Simulation summary

formula & space group & system & experimental value & theory & result \\
\hline
cubic BaHg$_{4}$F$_{12}$ & Im$\bar{3}$m & - & - & DFT-r2SCAN & average net Bader charge per Ba atom 1.75 e; average net Bader charge per Hg atom 1.52 e; average net Bader charge per F atom -0.65 e \\
RbTaF6 & R-3 & - & - & DFT-r2SCAN & energy separation between the two highest valence bands 0.00 eV \\
cubic Am$_{2}$Sn$_{2}$O$_{7}$ & Fd$\bar{3}$m & - & - & DFT-HSE06 & theoretical VBM–CBM gap 2.5 eV \\
tetragonal CaLa$_{4}$Au$_{5}$ & P4/mmm & - & - & DFT-r2SCAN & shortest La–Au bond length 3.21 angstrom; shortest Ca–Au bond length 3.22 angstrom \\
PbTiTeO6 & P-6c2 & - & - & MACE-MPA-0 (machine-learned potential) & compression modulus 88 GPa \\
orthorhombic Y$_{3}$AlC$_{3}$ & Pmma & p-type transport & - & HSE06+SOC & thermoelectric power (TEP) at 900 K with doping of 1e+18 per cubic centimetre -3 μV/K; thermoelectric power (TEP) at 900 K with doping of 1e+19 per cubic centimetre -3 μV/K; thermoelectric power (TEP) at 900 K with doping of 1e+20 per cubic centimetre -3 μV/K; thermoelectric power (TEP) at 900 K with doping of 1e+21 per cubic centimetre -8 μV/K \\
ErCo2B2 & I4/mmm, No. 139 & - & - & DFT-r2SCAN & unscreened Drude plasma energy 4.57 eV; lowest bare plasma energy over all polarisations 4.10 eV; lowest volume plasmon energy E$_{p}$ 14.85 eV; solar absorptivity of the opaque material 47 %; daylight transmittance of a 10 nm film 31 %; hyperbolic bandwidth 0.00 eV \\
monoclinic La$_{6}$Ir$_{2}$Se$_{3}$S & C2/m & - & - & r2SCAN+rVV10 & partial DOS of La 5d states at E$_{F}$ per eV and La atom 0.77; partial DOS of La 4f states at E$_{F}$ per eV and La atom 0.089; partial DOS of Ir 5d states at E$_{F}$ per eV and Ir atom 0.13; partial DOS of Se 4p states at E$_{F}$ per eV and Se atom 0.12; partial DOS of S 3p states at E$_{F}$ per eV and S atom 0.039 \\
monoclinic Tl$_{4}$O$_{3}$ & P2$_{1}$/m & free carriers (electrons) & - & HSE06+SOC & maximum S²σ/τ at room temperature for abs(S) ≥ 100 μV/K 4.3 ×10¹⁰ W/(m K² s); maximum S²σ/τ at 600 K for abs(S) ≥ 100 μV/K 15 ×10¹⁰ W/(m K² s) \\
monoclinic AgPaCl$_{6}$ & C2/m & - & - & r2SCAN+rVV10 & effective hole mass 2° away from the [101] direction 0.63 m0; hole effective mass along b 4.1 m0; hole effective mass along [10$\bar{1}$] 31 m0 \\
monoclinic SrBiAuTe$_{3}$ & P2$_{1}$/m & - & - & r2SCAN+rVV10 & electron DOS mass m$_{de}$ 0.67 m0; conduction-band effective DOS at room temperature 1.4e+19 cm^-3; splitting between the lowest and second-lowest conduction bands 0.22 eV; hole effective mass m$_{h}$* 0.69 m0; valence-band density-of-states effective mass 2.1 m0; VB effective density of states at room temperature 7.5e+19 cm^-3 \\
hexagonal germanium(II) iodide & P6$_{3}$mc & - & GeI2 (P-3m1): band gap 2.59 eV (optical measurement) & DFT-HSE06 & theoretical VBM–CBM gap 2.6 eV \\